Measurements on MgO (Fm-3m) find a thermal conductivity of 36 W/(m K) (approximate value). We ran Boltzmann equation in PET-MAD, on a structure that the potential relaxed and DFT didn't on rocksalt MgO (temperature: 300) and found that its average lattice thermal conductivity at 300 K from the Boltzmann transport equation with a machine-learned potential is 54.26 W/m-K, its largest eigenvalue of the κl tensor at 300 K (MLIP + BTE) is 54.26 W/m-K, its lattice thermal conductivity along the least conductive direction at 300 K (BTE, machine-learned potential) is 54.26 W/m-K, its anisotropy factor κ_lat(max)/κ_lat(min) at T = 300 K from the BTE with MLIP force constants is 1.00, its orientation-averaged phonon thermal conductivity at 300 K excluding phonon-isotope scattering (BTE with MLIP force constants) is 63.12 W/m-K and its average phonon linewidth-to-frequency ratio at 300 K from the Boltzmann transport equation with a machine-learned interatomic potential is 0.71 %.

We ran DFT-r2SCAN on AgBO₂ [#9] and found that its first-neighbor distance r(B–O) is 1.35 Å and its first-neighbor distance r(Ag–O) is 2.10 Å.

We ran vdW-DF-cx on AgAl₄ [#139] and found that its min. optical phonon freq. at Γ (imag. as negative) is 61.29 cm^-1.

When Pt₃B [#193] is calculated with DFT-r2SCAN, the total magnetic moment per atom is 0.00 μB/atom.

When AlNbO₄ [#12] is calculated with DFT-r2SCAN, the position of the strongest infrared absorption band is 509 cm^-1, the infrared intensity IIR of the strongest IR-active phonon is 1469 km/mol, the infrared intensity sum is 7252 km/mol and the max. polar LO freq. is 1041 cm^-1.

When electrons in the conduction band of orthorhombic DyAlO₃ is calculated with DFT-HSE06, the Seebeck coefficient (1e+18 cm⁻³ doping, 900 K) is -730 μV/K, the Seebeck coefficient (1e+19 cm⁻³ doping, 900 K) is -532 μV/K, the Seebeck coefficient (1e+20 cm⁻³ doping, 900 K) is -335 μV/K and the Seebeck coefficient (1e+21 cm⁻³ doping, 900 K) is -152 μV/K.

Experimentally, unstrained BaTiSe3 (P31c) has a band gap of 0.2 eV (lowest absorption edge in polarised infrared transmission). When BaTiSe₃ [#156] (constrained to the BaTiS₃ lattice) is calculated with LAK, the calculated band-gap energy is 0.68 eV.

When Ag₂PbTiF₈ [#10] is calculated with r2SCAN shifted to the HSE06 gap, the long-wavelength refractive index is 1.73, the ε∞ is 3.00, the 589 nm refractive index is 1.77, the long-wavelength birefringence is 0.068, the birefringence at a wavelength of 589 nm is 0.080 and the V-number is 26.

We ran DFT-HSE06 on SrWN₃ [#12] and found that its calculated smallest direct band-gap energy Eg,dir is 2.30 eV, its calculated Eg (with SOC) is 2.19 eV and its calculated lowest direct energy gap with spin–orbit effects is 2.31 eV.

We ran r2SCAN + spin-orbit coupling on Ag₂Cu₂TiS₄ [#121] and found that its undoped electrical conductivity over relaxation time at 900 K is 0.00031 ×10¹⁸ per Ω m s.

When SrO₃ [#41] is calculated with DFT-r2SCAN, the self-trapped hole (STH) level above Ev is 2.12 eV and the stabilisation energy of the self-trapped hole relative to the delocalised hole is 0.87 eV.

When C8H8O3S [P21/c] is calculated with r2SCAN+rVV10 shifted to the HSE06 gap, the long-wavelength refractive index is 1.76, the ε∞ is 3.11, the 589 nm refractive index is 1.81, the long-wavelength birefringence is 0.217, the birefringence at a wavelength of 589 nm is 0.250 and the V-number is 23.

We ran r2SCAN+rVV10 with HSE06 band edges on Cl_{Se} in Sr₂Ge₂Se₅ [#14] (reduced coordinates (0.32, 0.51, 0.29), position 4e) (remark: further charges may be stable) and found that its (+1/-1) level relative to the valence band maximum is 1.80 eV and its (+1/-1) level's depth below the conduction band minimum is 0.35 eV.

We ran DFT-r2SCAN on Ti5Ru6In [Immm] and found that its electric field gradient Vzz at In is -1.35 ×10²¹ V/m², its asymmetry parameter η of the In EFG tensor is 0.21, its In NQCC (absolute value) is 25.2 MHz and its highest In NQR frequency is 4.18 MHz.

We ran DFT-r2SCAN on SrAgAl3 [I4mm] and found that its average partial charge on strontium by Bader partitioning is 1.35 e, its average partial charge on silver by Bader partitioning is -1.81 e and its average partial charge on aluminum by Bader partitioning is 0.15 e.

When LiPd(112̄3) surface [#187] is calculated with DFT-r2SCAN, the work function Φ is 3.27 eV.

When Sn2Si2CGe3 [Pmm2] is calculated with DFT-PBEsol, the density of states within about 0.2 eV of the Fermi energy is 0.155 states/eV per atom, the G_VRH is 39.32 GPa, the Hill-averaged Young's modulus is 101.0 GPa, the ν (Hill average) is 0.284, the Vickers hardness HV from an empirical formula is 5.937 GPa and the longitudinal wave velocity of the polycrystalline aggregate is 5.044 km s⁻¹.

We ran DFT-r2SCAN on EuScGe [I4/mmm] and found that its maximum sphere-projected spin moment is 6.88 μB.

We ran DFT-r2SCAN on double perovskite Ba₂NiOsO₆(100) surface (outermost layer half a layer of Ba₂O₂, subsurface NiOsO₄) and found that its directionally averaged tensile surface stress is 2.2 N/m.

When Cu3WTe4 [P-43m] is calculated with r2SCAN+rVV10, the Cu 3d orbital occupancy per atom is 9.7, the EF-referenced center of mass of the occupied Cu 3d partial DOS is -3.80 eV, the W 5d orbital occupancy per atom is 5.2, the EF-referenced center of mass of the occupied W 5d partial DOS is -3.60 eV, the Te 5s orbital occupancy per atom is 1.8 and the EF-referenced center of mass of the occupied Te 5s partial DOS is -12.54 eV.

When Co₂BeSi [#225] (partner: Cu(001), face: (1 0 0)) is calculated with DFT-r2SCAN, the W_adh with Cu(001) (DFT, r²SCAN) is 3.72 J/m².

We ran DFT-HSE06 on the (0001) surface of AlRhO3 [P63/mmc] (ending in half a plane of AlO over O, from the bulk band edges) and found that its E_vac − E_CBM is 3.34 eV.

We ran DFT-r2SCAN on Ba₃Lu₄O₉ [#146] and found that its volumetric mass density is 8.07 g/cc, its energy relative to competing phases is -12 meV atom⁻¹ and its crystal binding energy relative to isolated atoms is 6.55 eV/atom.

We ran r2SCAN+rVV10 on YIn₂SnSe₄ [#10] and found that its unscreened plasma energy of the conduction electrons is 2.55 eV, its minimum Drude plasma frequency over polarization directions is 1.43 eV, its lowest-energy plasmon is 14.95 eV, its solar absorptance at zero transmittance is 62 %, its visible light transmission (VLT) through a 10 nm film is 34 % and its hyperbolic bandwidth is 0.00 eV.